BaZnOS (Cmcm) / r²SCAN / cv at 298 K: 0.359 J/(g K)
pyrite FeS2 (Pa-3) / HSEsol / atomic volume: 12.8 A^3/atom [experimental value: volume = 13.24 Å³/atom (diffraction)]
Zn(IO3)(OH) (Cc) / r2SCAN and r2SCAN+rVV10 / electronic part of the relative permittivity (εel): 3.34 / lattice contribution to the permittivity ε_latt: 5.04 / optical index n: 1.83 / optical anisotropy Δn: 0.091 / reflectivity below the band gap: 0.086 / clamped-ion polarisability: 10.1 Å³ per formula unit
CuAu3Zn4 (No. 166) / r²SCAN / mean atoms-in-molecules (AIM) charge on Cu: 0.03 e / mean atoms-in-molecules (AIM) charge on Au: -0.72 e / mean atoms-in-molecules (AIM) charge on Zn: 0.53 e
tetragonal Ag2CdI4 (No. 121) / r2SCAN+rVV10 (remark: without LO-TO splitting) / highest Γ-point phonon frequency: 145 cm^-1
rutile SnO2 (P42/mnm), Al on Sn's site next to N on O's site / r²SCAN / metastable double donor level (2+/+) above Ev: 0.70 eV
mixed-valence perovskite CsAuBr3 / revTPSS / ΔEf: -0.89 eV per atom
KMnCl2F (P4/mmm) / r2SCAN+U / atomic volume: 21.7 A^3/atom
SrNi4Ga2 (101) surface (No. 140), 10.5 Å slab / HSE06 / electron work function: 3.30 eV
Ba6As2PN (P21/c) / r2SCAN+rVV10 / electric field gradient Vzz at N: 1.03 ×10²¹ V/m² / asymmetry parameter of the electric field gradient at N: 0.33 / magnitude of the N quadrupole coupling constant: 0.509 MHz / highest N NQR frequency: 0.424 MHz
ScGe (No. 141) / r²SCAN / SC gap: 0.076 meV / λL: 80 nm / superconducting coherence length: 560 nm / Sommerfeld constant γ including the electron-phonon factor (1 + λ): 5.1 mJ/(K² mol of formula units) / total DOS at the Fermi level (both spins): 0.76 per eV per atom / Drude plasma energy: 3.0 eV
Sc3Mg8 (No. 166) / r²SCAN / shear modulus: 30.8 GPa / Young modulus: 75.6 GPa / Poisson's ratio: 0.22 / crystallographic density Dx: 2.20 g/cc / incompressibility K: 45.8 GPa / universal elastic anisotropy index: 2.3
V12RuSi3 (No. 47) / r²SCAN / Drude plasma energy ħΩ_p: 2.11 eV / RMS Fermi velocity: 1.62 ×10⁵ m/s / interconnect figure of merit ρλ: 20.0 ×10⁻¹⁶ Ω m² / ωp,min: 2.07 eV / max. plasma freq.: 2.17 eV / ρ0λ along the best axis: 18.8 ×10⁻¹⁶ Ω m²
Y2Pt5B (No. 8) / r²SCAN / interband imaginary permittivity ε″ at 0.5 eV: 50 / interband imaginary permittivity ε″ at 0.75 eV: 47 / interband imaginary permittivity ε″ at 1 eV: 39 / interband imaginary permittivity ε″ at 1.25 eV: 39 / interband imaginary permittivity ε″ at 1.5 eV: 27 / interband imaginary permittivity ε″ at 2 eV: 20
TiCu4ZnAl2 (No. 123) / GGA-PBEsol / lowest q = 0 optical phonon frequency ν_opt (minus sign if imaginary): 96.37 cm^-1 / phonon-limited in-plane resistivity ρab at 300 K: 15.56 μΩ cm / ρph(300 K) along c: 19.34 μΩ cm / electron-phonon coupling constant λ: 0.291 / electron mean free path λ (300 K): 8.116 nm
Ca2ZnS3 (No. 164) / HSE06 / calculated minimum vertical band gap: 3.993 eV / hole effective mass (harmonic mean over directions): 0.533 m0
ScPd6Zn5 (No. 65) / r²SCAN / resistivity–mean free path product along the worst axis: 21.9 ×10⁻¹⁶ Ω m²
YB6 (No. 221) / r2SCAN+D4 / stiffness matrix element C33: 490 GPa / stiffness matrix element C44: 39.5 GPa / stiffness matrix element C66: 39.5 GPa
MgHg3Se4 (No. 121) / GGA-PBEsol / ΔEf: -0.45 eV per atom
WPd3 (No. 139), 10 GPa / EAM (force field) / lowest q = 0 optical phonon frequency ν_opt (minus sign if imaginary): 126.3 cm^-1
Zr3Ir2In3 (P-62m) / r²SCAN / R at λ = 450 nm: 53 % / R at λ = 550 nm: 59 % / R at λ = 633 nm: 57 % / R at λ = 650 nm: 58 %
Y2PtGa (P4/mmm) / r²SCAN / R at λ = 450 nm: 45 % / R at λ = 550 nm: 47 % / R at λ = 633 nm: 52 % / R at λ = 650 nm: 52 %
Ta5Sb4 (I4/m), neutral Ta-on-Sb antisite, 27-atom cell / GGA-PBEsol / average DOS within approximately ±0.4 eV of the Fermi level: 0.493 states/eV per atom
MgTi3Rh4 (No. 166) / r²SCAN / shortest Ti–Rh bond length: 2.59 Å / shortest Mg–Rh bond length: 2.70 Å
ZrRuCuZn (Pmmm) / GGA-PBEsol / average DOS within approximately ±0.2 eV of the Fermi level: 0.685 states/eV per atom / Fermi-surface average of vF: 3.772 10⁵ m/s / Voigt–Reuss–Hill shear modulus: 48.88 GPa / Young's modulus (Voigt–Reuss–Hill average): 133.4 GPa / isotropically averaged Drude plasma energy: 4.779 eV / orientation-averaged ρλ product: 9.807 10⁻¹⁶ Ω m²
Na3N (Pm-3m) / r2SCAN+rVV10 / Drude plasma energy ħΩ_p: 0.56 eV / RMS Fermi velocity: 1.86 ×10⁵ m/s / interconnect figure of merit ρλ: 422 ×10⁻¹⁶ Ω m²
Cs3Bi2Cu3S6 (No. 12) / r2SCANh / atomic volume: 27.9 A^3/atom
Ir7Cu (No. 225) / r²SCAN / shear modulus: 176 GPa / Young modulus: 451 GPa / Poisson's ratio: 0.28 / crystallographic density Dx: 20.9 g/cc / incompressibility K: 346 GPa / universal elastic anisotropy index: 0.35
RbTmTe4 (No. 125) / r2SCAN+rVV10 / electron effective mass: 0.63 m0
Zr4Ti2C3S3 (No. 15) / r²SCAN / ΔEf: -1.48 eV per atom
MgCdSn4O6 (No. 6) / rev-vdW-DF2 / hole effective mass (harmonic mean over directions): 1.641 m0
Sr6YCr(BO3)6 (No. 148) / r2SCAN+U / compression modulus: 91 GPa